Calculated properties

According to r²SCAN, hexagonal CsV3O6(SeO3)(TeO3) (P63) has a ρ_calc of 4.42 g/cm³ and a cohesive energy (E_coh) of 4.97 eV atom⁻¹. According to PBE+D3(BJ), a free-standing 2D crystal of monoclinic MoReS3Se (Pm) (2 layers) has a cleavage energy Ecl of 0.6 J m-2. At the r2SCAN level, InSe, doped with 10^18 cm⁻³ Cd, grown at 650 °C with anion share 0.6 shows a log₁₀ of the hole density in cm⁻³ of 17.77, an acceptor level EA of 0.0587 eV, a base-10 logarithm of the compensating charge per cubic centimeter of 16.39 and a μ − μ_sat of -0.0738 eV. At the HSE06@PBE level, orthorhombic ZrGeO4 (Pmn21) (+1.5% biaxial strain in the (100) plane) shows a calculated direct band gap of 3.634 eV. At the r²SCAN level, Ti4CuH5 (I-4m2) shows a maximum local magnetic moment of 0.25 μ_B, a μ0M of 0.00 T, a magnitude of the spin polarisation P at the Fermi energy of 0.0 % and a ferromagnetic stabilization energy relative to the lowest competing magnetic order of -7 meV per magnetic atom. At the GGA-PBEsol level, cubic Ga3BP4 (P-43m) shows an average volume per atom of 18 Å^3/atom. In the lab, Ta (Im-3m) shows a shear modulus of 68.8 GPa (polycrystal, ultrasonic interferometry with X-ray diffraction to 12 GPa). In the lab, Ta (Im-3m) at ambient pressure shows a Young's modulus of 186 GPa (wire) and a Poisson's ratio of 0.3386 (298 K, quasi-isotropic). In the lab, Ta (bcc, Im-3m) at ambient pressure shows a C11 of 267 GPa (single crystal, 298 K) and a C12 of 161.1 GPa (single crystal, 300 K, adiabatic). In the lab, Ta (cubic, Im-3m) at ambient pressure shows a C44 of 82.6 GPa (single crystal, 298 K). According to PET-OMAD-S (machine-learned potential), cubic Ta (Im-3m) (at 8 GPa) has an arithmetic mean of the Voigt and Reuss shear moduli of 29.96 GPa, a VRH Young's modulus of 85.72 GPa, an elastic modulus C11 of 238.0 GPa, an elastic modulus C12 of 189.0 GPa, an elastic modulus C44 of 34.30 GPa and a Poisson's ratio νH in the Hill approximation of 0.430. According to HSE06+D3, Rb6OSe2 (P-3) has a calculated band gap of 2.8 eV. According to r²SCAN, alpha-MoB2 (P6/mmm) (at 16 GPa) has a lowest optical-branch frequency at the BZ center (negative for an imaginary mode) of 318.6 cm-1. At the GGA-PBEsol level, the (100) surface of HfTiN (Cmmm) (7.0 Å film) shows a surface formation energy of 2.3 J m-2. At the r²SCAN level, tetragonal sodium tungsten molybdenum oxide NaWMoO6 (P4mm) shows a ρ_calc of 5.90 g/cm³, a cohesive energy (E_coh) of 5.77 eV atom⁻¹ and a D(EF) of 0.168 per eV per atom. According to r²SCAN, B2 RuGa has an imaginary part of the interband dielectric function averaged over 800–2500 nm of 6.9, a volume-normalized absorption cross-section of a small spherical particle in water, averaged over λ = 700–1350 nm of 7.2 μm² per μm³ and a volume-normalized absorption cross-section of a small spherical particle in water, averaged over λ = 400–700 nm of 20.8 μm² per μm³.